Computed values

BaBe2N2 in #140 by HSE -> lattice constant a 5.632 Å, lattice constant c 8.390 Å, density 4.576 g/cm³, mean distance to the nearest neighbour 1.902 Å, shortest distance between two atoms 1.636 Å; vs expt.: a = 5.665, c = 8.394 Å (powder, Rietveld refinement)
cubic Laves phase Ir2Lu by vdW-DF3-opt2 -> lattice constant a 7.468 Å; vs expt.: a = 7.443 Å (diffraction)
h-Al2Ti, Mn_Ti defect, 1/12 substitution by r²SCAN -> lattice constant a 3.916 Å, lattice constant b 12.04 Å, lattice constant c 3.978 Å, mean distance from the doped site to its 12 nearest neighbours 2.795 Å, change in volume per atom -0.470 %
LiBa2PtO6 in P4/mmm by r²SCAN -> lattice constant a 3.947 Å, lattice constant c 8.564 Å, density 7.129 g/cm³, mean distance to the nearest neighbour 2.122 Å
rocksalt CdO by r²SCAN -> lattice constant a 4.706 Å, density 8.184 g/cm³, mean distance to the nearest neighbour 2.353 Å, mean distance from Cd to its 6 nearest neighbours 2.353 Å; vs expt.: a = 4.7 Å, density = 8.2386 g/cm³ (rock salt, 300 K, X-ray density)
LiNbO2 in P63/mmc, Ag substituting for Nb, 1 in 8 by r²SCAN -> lattice constant a 2.935 Å, lattice constant c 10.41 Å, mean distance from the doped site to its 6 nearest neighbours 2.285 Å, change in volume per atom 1.930 %
B2PTa5 in #69, Sn_Ta defect (4-fold site), 1/20 substitution by r²SCAN -> lattice constant a 8.720 Å, lattice constant b 8.690 Å, lattice constant c 11.56 Å, mean distance from the doped site to its 4 nearest neighbours 2.528 Å, change in volume per atom 0.419 %
AsRhSe in #198, at p = 10 GPa by HSE -> lattice constant a 5.819 Å, density 8.659 g/cm³, mean distance to the nearest neighbour 2.391 Å; vs expt.: AsRhSe (pyrite type, Pa-3) at ambient pressure: density = 8.16 g/cm³ (298 K, X-ray density)
In2Ga3P4Sb in Cm, +2.4% uniaxial strain along [010] by r²SCAN -> lattice constant a 13.37 Å, lattice constant b 4.174 Å, lattice constant c 9.937 Å, density 4.706 g/cm³, mean distance to the nearest neighbour 2.430 Å, shortest distance from P to its first shell of neighbours 2.367 Å
CsLi5Bi2 in P3m1 by HSE -> lattice constant a 4.841 Å, lattice constant c 11.25 Å, density 4.258 g/cm³, mean distance to the nearest neighbour 2.877 Å
Pd2Au3In3 in P31m by r²SCAN -> lattice constant a 7.238 Å, lattice constant c 3.247 Å
MgZn2-type Al2Hf by revPBE+D3 -> lattice constant a 5.181 Å, lattice constant c 8.563 Å; vs expt.: a = 5.25, c = 8.68 Å
ErPdBi in F-43m by vdW-DF3-opt2 -> lattice constant a 6.629 Å; vs expt.: a = 6.595 Å (300 K, powder X-ray diffraction)
ordered Hg0.5Zn0.5S in #115, P_S defect, 1/16 substitution by r²SCAN -> lattice constant a 3.954 Å, lattice constant c 5.767 Å, mean distance from the doped site to its 4 nearest neighbours 2.375 Å, change in volume per atom -0.105 %
HfSnS4 in P-3m1, +0.5% biaxial strain in the (0001) plane by r²SCAN+D3(BJ) -> lattice constant a 3.657 Å, lattice constant c 11.78 Å, density 5.181 g/cm³, mean distance to the nearest neighbour 2.555 Å, shortest distance from Sn to its first shell of neighbours 2.568 Å, longest distance from Sn to its first shell of neighbours 2.568 Å
Co8Mn3Si5 in #221, Fe_Mn defect, 1/6 substitution by r²SCAN -> lattice constant a 5.573 Å, mean distance from the doped site to its 8 nearest neighbours 2.405 Å, change in volume per atom 0.082 %
TiPtSi in Pnma by r²SCAN -> lattice constant a 6.356 Å, lattice constant b 3.795 Å, lattice constant c 7.350 Å, density 10.15 g/cm³, mean distance to the nearest neighbour 2.470 Å, mean distance from Ti to its 15 nearest neighbours 2.950 Å; vs expt.: a = 6.335, b = 3.801, c = 7.336 Å (powder XRD, on the paper's own axes)
Ba3Ir4Ge4 in I-42m, Co substituting for Ir, 1 in 12 by r²SCAN -> lattice constant a 7.850 Å, lattice constant c 7.850 Å, mean distance from the doped site to its 7 nearest neighbours 2.613 Å, change in volume per atom -0.561 %
ScCu2O4 in I41/a by r²SCAN -> lattice constant a 5.430 Å, lattice constant c 9.354 Å, density 5.684 g/cm³, mean distance to the nearest neighbour 1.911 Å, mean distance from Sc to its 8 nearest neighbours 2.249 Å
AgAuSb in #129 by r²SCAN -> lattice constant a 4.428 Å, lattice constant c 6.553 Å, density 11.03 g/cm³, mean distance to the nearest neighbour 2.833 Å, mean distance from Au to its 12 nearest neighbours 2.979 Å
V2AlC MAX phase in P63/mmc by OFR2 -> lattice constant a 2.882 Å, lattice constant c 13.073 Å; vs expt.: a = 2.91, c = 13.1 Å (MAX phase, single crystal)
Al2FeZr6 in #189 by r²SCAN -> lattice constant a 7.945 Å, lattice constant c 3.312 Å, density 6.027 g/cm³, mean distance to the nearest neighbour 2.778 Å; vs expt.: a = 7.921, c = 3.36 Å (diffraction)
Ir2La5Zn5 in #12 by r²SCAN -> lattice constant a 15.79 Å, lattice constant b 4.445 Å, lattice constant c 11.40 Å, density 7.820 g/cm³, mean distance to the nearest neighbour 2.766 Å, β of the conventional cell 131.7 °
As4Se3 in R-3m, at 4.5 GPa by r²SCAN+D3(BJ) -> lattice constant a 3.717 Å, lattice constant c 36.46 Å, density 6.129 g/cm³, mean distance to the nearest neighbour 2.585 Å, shortest distance from As to its first shell of neighbours 2.502 Å, longest distance from As to its first shell of neighbours 2.744 Å